DFT results

interface between amorphous Sc$_{0.7}$Ga$_{0.3}$O$_{1.5}$ and 4H-SiC / r2SCAN with hybrid band edges (remark: a learned potential made the glass) / barrier height for holes going from 4H-SiC to Sc$_{0.7}$Ga$_{0.3}$O$_{1.5}$ 2.11 eV
ZnY$_2$S$_4$ in Pnma, Li$_{\mathrm{Zn}}$ defect / r2SCAN with HSE06 band edges (remark: further charges may be stable) / 300 K emission peak width (FWHM) for capture of a CBM electron by the 0 charge state 0.43 eV
KNaPuBr6 in P-31c / HSE06 / calculated E$_g$^dir 2.23 eV
Ta$_2$SiB in P6$_3$/mmc / SCAN / formation energy per atom -0.50 eV/atom
monazite-type TbPO$_4$ / r²SCAN / formation energy per atom -3.29 eV/atom [measured: TbPO4 (I41/amd): formation enthalpy -3.401 eV/atom (powder, 298.15 K, oxide-melt solution calorimetry)]
rhombohedral YOF, migration of the Ni interstitial, neutral charge state / r²SCAN / 2D migration barrier in the (0 0 1) plane 0.79 eV / upper bound on the 3D migration barrier 1.32 eV
Co$_2$Eu$_3$H$_{12}$ in P$\bar{3}$m1 / r²SCAN / Co local moment 0.14 μB
scandium (10$\bar{1}$0)–1L-SnSe interface / r2SCAN+rVV10 (remark: the sheet didn't stay whole) / unrelaxed work of adhesion 4.21 J/m2 / contact work function 3.67 eV / VL shift on addition of the two-dimensional layer 0.808 eV
Zr2Co2Si in Cmmm / r²SCAN / stiffness coefficient c$_{11}$ 153 GPa / stiffness coefficient c$_{12}$ 81.4 GPa / stiffness coefficient c$_{13}$ 93.0 GPa / stiffness coefficient c$_{22}$ 315 GPa / stiffness coefficient c$_{23}$ 60.2 GPa / stiffness coefficient c$_{33}$ 189 GPa
MoO(PO4) in P4/n / r2SCAN+U+rVV10 / Mo 4d PDOS per atom integrated over occupied states 3.5 / DOS-weighted average of E − E$_{VBM}$ over occupied Mo 4d states -4.97 eV / P 3p PDOS per atom integrated over occupied states 1.0 / DOS-weighted average of E − E$_{VBM}$ over occupied P 3p states -6.61 eV / O 2p PDOS per atom integrated over occupied states 4.9 / DOS-weighted average of E − E$_{VBM}$ over occupied O 2p states -4.27 eV
Ni$_3$Ca$_2$P$_4$ in P$\bar{4}$m2 / r²SCAN / spectral position of the reflectivity minimum 650 nm / reflectance at the dip minimum 30 %
IrPdTeO$_6$ in P$\bar{3}$1c / r²SCAN / plasma frequency 1.30 eV / rms electron group velocity at E$_F$ 1.56 ×10⁵ m/s / product of resistivity and mean free path 49.1 ×10⁻¹⁶ Ω m² / min. plasma freq. 1.27 eV / largest principal value of ω$_p$ 1.32 eV / resistivity–mean free path product along the best axis 46.9 ×10⁻¹⁶ Ω m²